Simulation summary

SrNi₂Ge₂ in I4/mmm; r2SCAN; phonon entropy Sph(50 K) 25.0 J/(mol K); phonon entropy Sph(100 K) 68.5 J/(mol K); phonon entropy Sph(200 K) 137.5 J/(mol K); phonon entropy Sph(298 K) 183.0 J/(mol K); phonon entropy Sph(600 K) 268.0 J/(mol K); phonon entropy Sph(1000 K) 331.0 J/(mol K)
Mg6Cu16Si7 in Fm-3m; r2SCAN; phonon entropy Sph(50 K) 58 J/(mol K); phonon entropy Sph(100 K) 244 J/(mol K); phonon entropy Sph(200 K) 600 J/(mol K); phonon entropy Sph(298 K) 853 J/(mol K); phonon entropy Sph(600 K) 1337 J/(mol K); phonon entropy Sph(1000 K) 1699 J/(mol K)
Cu2O(SeO3) in P21/c; r2SCAN; phonon entropy Sph(50 K) 11.9 J/(mol K); phonon entropy Sph(100 K) 40.6 J/(mol K); phonon entropy Sph(200 K) 98.7 J/(mol K); phonon entropy Sph(298 K) 147.0 J/(mol K); phonon entropy Sph(600 K) 252.0 J/(mol K); phonon entropy Sph(1000 K) 337.4 J/(mol K)
Cs₄MnSe₄ in Ccce; r2SCAN+rVV10; phonon entropy Sph(50 K) 123.3 J/(mol K); phonon entropy Sph(100 K) 241.2 J/(mol K); phonon entropy Sph(200 K) 381.6 J/(mol K); phonon entropy Sph(298 K) 468.0 J/(mol K); phonon entropy Sph(600 K) 622.8 J/(mol K); phonon entropy Sph(1000 K) 737.1 J/(mol K)
Rb₂KHoF₆ in P2₁/c; r2SCAN; phonon entropy Sph(50 K) 60 J/(mol K); phonon entropy Sph(100 K) 146 J/(mol K); phonon entropy Sph(200 K) 275 J/(mol K); phonon entropy Sph(298 K) 363 J/(mol K); phonon entropy Sph(600 K) 529 J/(mol K); phonon entropy Sph(1000 K) 655 J/(mol K)
NbSiO₄ in I4₁/amd; r2SCAN; phonon entropy Sph(50 K) 2.4 J/(mol K); phonon entropy Sph(100 K) 14.4 J/(mol K); phonon entropy Sph(200 K) 51.0 J/(mol K); phonon entropy Sph(298 K) 85.2 J/(mol K); phonon entropy Sph(600 K) 166.8 J/(mol K); phonon entropy Sph(1000 K) 236.4 J/(mol K)
Cs₃CdCl₅ in I4/mcm; r2SCAN+rVV10; phonon entropy Sph(50 K) 103.5 J/(mol K); phonon entropy Sph(100 K) 214.2 J/(mol K); phonon entropy Sph(200 K) 351.9 J/(mol K); phonon entropy Sph(298 K) 437.4 J/(mol K); phonon entropy Sph(600 K) 592.2 J/(mol K); phonon entropy Sph(1000 K) 706.5 J/(mol K)
LiVO(PO₄) in Pnma; r2SCAN+U; phonon entropy Sph(50 K) 4.0 J/(mol K); phonon entropy Sph(100 K) 22.4 J/(mol K); phonon entropy Sph(200 K) 72.0 J/(mol K); phonon entropy Sph(298 K) 119.2 J/(mol K); phonon entropy Sph(600 K) 227.2 J/(mol K); phonon entropy Sph(1000 K) 320.8 J/(mol K)
epsilon-TiO; r2SCAN+U; phonon entropy Sph(50 K) 0.4 J/(mol K); phonon entropy Sph(100 K) 4.0 J/(mol K); phonon entropy Sph(200 K) 17.0 J/(mol K); phonon entropy Sph(298 K) 30.2 J/(mol K); phonon entropy Sph(600 K) 59.8 J/(mol K); phonon entropy Sph(1000 K) 84.2 J/(mol K) [experimental value: TiO (alpha, C2/m): standard entropy 34.77 J/(mol K)]
Sc₃MgN in Pm3̄m; r2SCAN; phonon entropy Sph(50 K) 4.5 J/(mol K); phonon entropy Sph(100 K) 26.5 J/(mol K); phonon entropy Sph(200 K) 79.0 J/(mol K); phonon entropy Sph(298 K) 120.0 J/(mol K); phonon entropy Sph(600 K) 201.0 J/(mol K); phonon entropy Sph(1000 K) 263.5 J/(mol K)
Ni2MnAl in Fm-3m; r2SCAN; phonon entropy Sph(50 K) 4.8 J/(mol K); phonon entropy Sph(100 K) 25.2 J/(mol K); phonon entropy Sph(200 K) 70.4 J/(mol K); phonon entropy Sph(298 K) 104.4 J/(mol K); phonon entropy Sph(600 K) 170.4 J/(mol K); phonon entropy Sph(1000 K) 220.4 J/(mol K)
GaAlAsP in R3m; r2SCAN; phonon entropy Sph(50 K) 8.4 J/(mol K); phonon entropy Sph(100 K) 30.0 J/(mol K); phonon entropy Sph(200 K) 72.0 J/(mol K); phonon entropy Sph(298 K) 104.8 J/(mol K); phonon entropy Sph(600 K) 169.6 J/(mol K); phonon entropy Sph(1000 K) 219.6 J/(mol K)
Cs₃AuO in P6₃/mmc; r2SCAN+rVV10; phonon entropy Sph(50 K) 83.0 J/(mol K); phonon entropy Sph(100 K) 148.0 J/(mol K); phonon entropy Sph(200 K) 225.5 J/(mol K); phonon entropy Sph(298 K) 273.5 J/(mol K); phonon entropy Sph(600 K) 359.5 J/(mol K); phonon entropy Sph(1000 K) 423.0 J/(mol K)
Ca₃Si₉B₃₆C in R3m; r2SCAN; phonon entropy Sph(50 K) 5 J/(mol K); phonon entropy Sph(100 K) 49 J/(mol K); phonon entropy Sph(200 K) 211 J/(mol K); phonon entropy Sph(298 K) 416 J/(mol K); phonon entropy Sph(600 K) 1004 J/(mol K); phonon entropy Sph(1000 K) 1558 J/(mol K)
triclinic CuWO₄ in P1̄; r2SCAN; phonon entropy Sph(50 K) 8.4 J/(mol K); phonon entropy Sph(100 K) 29.4 J/(mol K); phonon entropy Sph(200 K) 75.6 J/(mol K); phonon entropy Sph(298 K) 115.2 J/(mol K); phonon entropy Sph(600 K) 202.8 J/(mol K); phonon entropy Sph(1000 K) 274.8 J/(mol K) [experimental value: standard entropy 129 J/(mol K) (298 K)]
BaGd₂ZnO₅ in Pnma; r2SCAN; phonon entropy Sph(50 K) 20.7 J/(mol K); phonon entropy Sph(100 K) 68.4 J/(mol K); phonon entropy Sph(200 K) 160.2 J/(mol K); phonon entropy Sph(298 K) 232.2 J/(mol K); phonon entropy Sph(600 K) 375.3 J/(mol K); phonon entropy Sph(1000 K) 486.9 J/(mol K)
Na₂MoBr₆ in R3̄; r2SCAN+U+rVV10; phonon entropy Sph(50 K) 70.2 J/(mol K); phonon entropy Sph(100 K) 165.6 J/(mol K); phonon entropy Sph(200 K) 297.9 J/(mol K); phonon entropy Sph(298 K) 383.4 J/(mol K); phonon entropy Sph(600 K) 537.3 J/(mol K); phonon entropy Sph(1000 K) 651.6 J/(mol K)
AgCuF₃ in P1̄; r2SCAN; phonon entropy Sph(50 K) 22.0 J/(mol K); phonon entropy Sph(100 K) 58.0 J/(mol K); phonon entropy Sph(200 K) 117.0 J/(mol K); phonon entropy Sph(298 K) 159.5 J/(mol K); phonon entropy Sph(600 K) 241.5 J/(mol K); phonon entropy Sph(1000 K) 304.0 J/(mol K)
Ba₂V₂O₇ in P1̄; r2SCAN; phonon entropy Sph(50 K) 31 J/(mol K); phonon entropy Sph(100 K) 88 J/(mol K); phonon entropy Sph(200 K) 186 J/(mol K); phonon entropy Sph(298 K) 263 J/(mol K); phonon entropy Sph(600 K) 427 J/(mol K); phonon entropy Sph(1000 K) 559 J/(mol K)
Cu₂BeSiTe₄ in I4̄2m; r2SCAN+rVV10; phonon entropy Sph(50 K) 40.0 J/(mol K); phonon entropy Sph(100 K) 105.6 J/(mol K); phonon entropy Sph(200 K) 207.2 J/(mol K); phonon entropy Sph(298 K) 277.6 J/(mol K); phonon entropy Sph(600 K) 410.4 J/(mol K); phonon entropy Sph(1000 K) 511.2 J/(mol K)
BaAl(BO₃)F₂ in P6₃/m; r2SCAN; phonon entropy Sph(50 K) 12.8 J/(mol K); phonon entropy Sph(100 K) 44.0 J/(mol K); phonon entropy Sph(200 K) 103.2 J/(mol K); phonon entropy Sph(298 K) 152.8 J/(mol K); phonon entropy Sph(600 K) 263.2 J/(mol K); phonon entropy Sph(1000 K) 356.8 J/(mol K)
Gd₂O₂Te in I4/mmm; r2SCAN; phonon entropy Sph(50 K) 21.0 J/(mol K); phonon entropy Sph(100 K) 57.0 J/(mol K); phonon entropy Sph(200 K) 113.0 J/(mol K); phonon entropy Sph(298 K) 153.5 J/(mol K); phonon entropy Sph(600 K) 234.5 J/(mol K); phonon entropy Sph(1000 K) 296.5 J/(mol K)
Ba₂Sc₂O₅ in Ima2; r2SCAN; phonon entropy Sph(50 K) 18.0 J/(mol K); phonon entropy Sph(100 K) 62.1 J/(mol K); phonon entropy Sph(200 K) 149.4 J/(mol K); phonon entropy Sph(298 K) 217.8 J/(mol K); phonon entropy Sph(600 K) 360.0 J/(mol K); phonon entropy Sph(1000 K) 470.7 J/(mol K)
IrPTe in P21/c; r2SCAN; phonon entropy Sph(50 K) 5.7 J/(mol K); phonon entropy Sph(100 K) 23.7 J/(mol K); phonon entropy Sph(200 K) 57.6 J/(mol K); phonon entropy Sph(298 K) 83.1 J/(mol K); phonon entropy Sph(600 K) 132.3 J/(mol K); phonon entropy Sph(1000 K) 169.8 J/(mol K)
stibiocolumbite (NbSbO₄); r2SCAN; phonon entropy Sph(50 K) 10.8 J/(mol K); phonon entropy Sph(100 K) 34.8 J/(mol K); phonon entropy Sph(200 K) 85.2 J/(mol K); phonon entropy Sph(298 K) 127.2 J/(mol K); phonon entropy Sph(600 K) 217.8 J/(mol K); phonon entropy Sph(1000 K) 290.4 J/(mol K)
Ba3MgSb2O9 in P-3m1; r2SCAN; phonon entropy Sph(50 K) 21 J/(mol K); phonon entropy Sph(100 K) 87 J/(mol K); phonon entropy Sph(200 K) 225 J/(mol K); phonon entropy Sph(298 K) 336 J/(mol K); phonon entropy Sph(600 K) 568 J/(mol K); phonon entropy Sph(1000 K) 753 J/(mol K)
CoNiSi in Pnma; r2SCAN; phonon entropy Sph(50 K) 3.0 J/(mol K); phonon entropy Sph(100 K) 16.2 J/(mol K); phonon entropy Sph(200 K) 47.4 J/(mol K); phonon entropy Sph(298 K) 72.0 J/(mol K); phonon entropy Sph(600 K) 120.6 J/(mol K); phonon entropy Sph(1000 K) 158.1 J/(mol K)
rock-salt KBr in Fm-3m; r2SCAN+rVV10; phonon entropy Sph(50 K) 17.4 J/(mol K); phonon entropy Sph(100 K) 42.2 J/(mol K); phonon entropy Sph(200 K) 73.6 J/(mol K); phonon entropy Sph(298 K) 93.0 J/(mol K); phonon entropy Sph(600 K) 127.4 J/(mol K); phonon entropy Sph(1000 K) 152.8 J/(mol K) [experimental value: standard entropy 95.9 J/(mol K) (298.15 K, evaluated compilation)]
Zr₈C₄O in P4̄m2; r2SCAN; phonon entropy Sph(50 K) 16 J/(mol K); phonon entropy Sph(100 K) 74 J/(mol K); phonon entropy Sph(200 K) 196 J/(mol K); phonon entropy Sph(298 K) 295 J/(mol K); phonon entropy Sph(600 K) 498 J/(mol K); phonon entropy Sph(1000 K) 658 J/(mol K)
AgGaSe₂ in P4̄m2; r2SCAN+rVV10; phonon entropy Sph(50 K) 32.8 J/(mol K); phonon entropy Sph(100 K) 71.2 J/(mol K); phonon entropy Sph(200 K) 127.6 J/(mol K); phonon entropy Sph(298 K) 164.8 J/(mol K); phonon entropy Sph(600 K) 232.8 J/(mol K); phonon entropy Sph(1000 K) 283.6 J/(mol K) [experimental value: AgGaSe2 (I-42d): standard entropy 159.6 J/(mol K) (298 K, EMF)]
ZnGe(PO₄)₂ in C2/m; r2SCAN; phonon entropy Sph(50 K) 12 J/(mol K); phonon entropy Sph(100 K) 42 J/(mol K); phonon entropy Sph(200 K) 114 J/(mol K); phonon entropy Sph(298 K) 181 J/(mol K); phonon entropy Sph(600 K) 340 J/(mol K); phonon entropy Sph(1000 K) 478 J/(mol K)
Mg₂CdZn₂Se₅ in Imm2; r2SCAN+rVV10; phonon entropy Sph(50 K) 54 J/(mol K); phonon entropy Sph(100 K) 137 J/(mol K); phonon entropy Sph(200 K) 270 J/(mol K); phonon entropy Sph(298 K) 361 J/(mol K); phonon entropy Sph(600 K) 529 J/(mol K); phonon entropy Sph(1000 K) 655 J/(mol K)